Simulation summary

1. La3ZnO (space group Imma, No. 74): r²SCAN+rVV10 F_vib including zero-point energy at 50 K 25 meV/atom, F_vib including zero-point energy at 100 K 18 meV/atom, F_vib including zero-point energy at 200 K -9 meV/atom, F_vib including zero-point energy at 298 K -47 meV/atom, F_vib including zero-point energy at 600 K -206 meV/atom, F_vib including zero-point energy at 1000 K -476 meV/atom
2. LaZn7 (space group Immm): r2SCAN meta-GGA reflectivity (450 nm) 59 %, reflectivity (550 nm) 62 %, reflectivity (633 nm) 62 %, reflectivity (650 nm) 63 %
3. CsIO3 (space group R3m), on the r2SCAN structure: G₀W₀@r²SCAN, plus r²SCAN's shift by spin-orbit coupling calculated VBM–CBM gap 5.32 eV; vs expt.: band gap 4.2 eV (powder)
4. BeB6C (space group C2/m, No. 12): r2SCAN meta-GGA ΔHf -0.19 eV/atom